{"formula": "Rb8Ga5H15", "sg": "Fd-3", "xc": "r2SCAN", "maximum phonon frequency [1/cm]": 1671, "phonon band centre [1/cm]": 493, "Debye temperature from the mean phonon frequency [K]": 946, "width of the largest phonon bandgap [1/cm]": 770, "zero-point energy [meV per atom]": 91.7, "constant-volume specific heat (Cv, 298 K) [kJ/(kg K)]": 0.452}
{"formula": "In2Ga4PAs5", "sg": "Cm", "case": "neutral Ga vacancy (site 3 of 4), 36-atom cell, from the pure elements", "xc": "LDA", "remark": "doubtful: it includes the strain energy of another functional's geometry", "defect formation enthalpy ΔH_f [eV]": 3.65}
{"formula": "A15 Cr3Pt", "case": "+1.5% (111) biaxial strain", "xc": "r2SCAN", "volume per atom [Å^3/atom]": 12.5, "measured": "unstrained Cr3Pt (Pm-3n): volume = 13.03 Å³/atom (diffraction)"}
{"formula": "W7Mo (211) surface", "sg": "Im-3m", "case": "top layer W3Mo, then 4 W and, on the other side, top layer 4 W, then W3Mo", "xc": "r2SCAN", "averaged surface energy E_surf [J/m2]": 3.65, "tensile surface stress averaged over both faces and all in-plane directions [N/m]": 2.9}
{"formula": "Tl2InBr4Cl", "sg": "I4mm", "case": "on the lattice of Cs2InBr4Cl", "xc": "CAM-B3LYP", "computed lowest direct bandgap [eV]": 6.741}
{"formula": "ScMgCu4", "sg": "F-43m", "xc": "r2SCAN", "Cu–Cu nearest-neighbor distance [Å]": 2.47, "Mg–Cu nearest-neighbor distance [Å]": 2.90, "Sc–Cu nearest-neighbor distance [Å]": 2.90}
{"formula": "Pd3Hg", "sg": "P63/mmc", "xc": "r2SCAN", "heat of formation [eV/atom]": -0.15}
{"formula": "Sr2ZnBiP", "sg": "P21/m", "case": "electrons", "xc": "r2SCAN + spin-orbit coupling", "remark": "The undoped crystal's own electrons and holes change the coefficient by 10 μV/K or more up to 10¹⁹ per cm³ at 600 K and up to 10¹⁹ at 900 K, and the second set's often at heavier doping and lower temperature too. Those values, of which some even have their sign reversed, hang on the gap, and on giving electrons and holes the same relaxation time. r2SCAN usually makes a gap too narrow", "900 K Seebeck coefficient when doped to 1e+18 carriers per cubic centimeter [uV/K]": 138, "900 K Seebeck coefficient when doped to 1e+19 carriers per cubic centimeter [uV/K]": -125, "900 K Seebeck coefficient when doped to 1e+20 carriers per cubic centimeter [uV/K]": -308, "900 K Seebeck coefficient when doped to 1e+21 carriers per cubic centimeter [uV/K]": -138}
{"formula": "BaIn2Ga2", "sg": "I4/mmm", "xc": "r2SCAN", "unscreened Drude plasma frequency ħω_p [eV]": 5.10, "smallest principal Drude plasma energy ħω_p [eV]": 3.67, "first (lowest) plasmon energy [eV]": 10.85, "−ε_1/ε_2 at 633 nm": 0.13, "solar absorptance of an opaque sample [%]": 37, "visible light transmission (VLT) through a 10 nm film [%]": 21}
{"formula": "4H-carborundum", "case": "H at an interstitial site adjacent to S on the C site", "xc": "HSE06", "remark": "S_C–H_i(+3) is lower with its parts further apart", "complex binding energy ((S_C–H_i)^{+3} formed from S_C^{+2} + H_i^{+1}, positive if bound) [eV]": -0.78}
{"formula": "RhAu2Zn4", "sg": "I4/mmm", "xc": "r2SCAN", "remark": "metallic, and in good metals electrons carry most of the heat", "electronic contribution to the thermal conductivity at 300 K (Wiedemann–Franz law) [W/(m K)]": 38, "B/G ratio": 5.49, "speed of longitudinal sound waves [km s⁻¹]": 3.65, "transverse acoustic velocity [km s⁻¹]": 1.40, "v_m [km s⁻¹]": 1.58, "characteristic Debye temperature Θ [K]": 187, "minimum lattice thermal conductivity [W/(m K)]": 0.56}
{"formula": "potassium gadolinium double molybdate (KGdMo2O8)", "sg": "Pbcn", "xc": "r2SCAN", "remark": "the magnetic order is undecided", "net spin moment [Bohr magnetons per atom]": 0.00}
{"formula": "NbV2Sb", "sg": "Ama2", "xc": "r2SCAN", "magnitude of e²qQ/h at the Sb site [MHz]": 40.2, "highest ν_NQR(Sb) [MHz]": 12.0}
{"formula": "Y2Ni3RuSi4", "sg": "P-4m2", "xc": "r2SCAN", "mean Bader charge on yttrium atoms [e]": 1.74, "mean Bader charge on nickel atoms [e]": -0.84, "mean Bader charge on ruthenium atoms [e]": -1.22, "mean Bader charge on silicon atoms [e]": 0.07}
{"formula": "rock-salt calcium sulphide", "sg": "Fm-3m", "xc": "r2SCAN", "maximum phonon frequency [1/cm]": 350, "maximum ω_LO(Γ) [1/cm]": 350, "phonon band centre [1/cm]": 201, "Debye temperature from the mean phonon frequency [K]": 386, "width of the largest phonon bandgap [1/cm]": 0, "zero-point energy [meV per atom]": 37.5, "measured": "zone-centre LO phonon = 342 cm⁻¹"}
{"formula": "Ga3AlP4", "sg": "I-42m", "case": "P on the Ga site, Wyckoff position 2a (0, 0, 0)", "xc": "HSE06", "(+2/+1) level relative to the valence band maximum [eV]": 1.15, "(+2/+1) level's depth below the conduction band minimum [eV]": 1.14, "(+1/0) level relative to the valence band maximum [eV]": 1.32, "(+1/0) level's depth below the conduction band minimum [eV]": 0.97, "(0/−1) level relative to the valence band maximum [eV]": 2.12, "(0/−1) level's depth below the conduction band minimum [eV]": 0.16}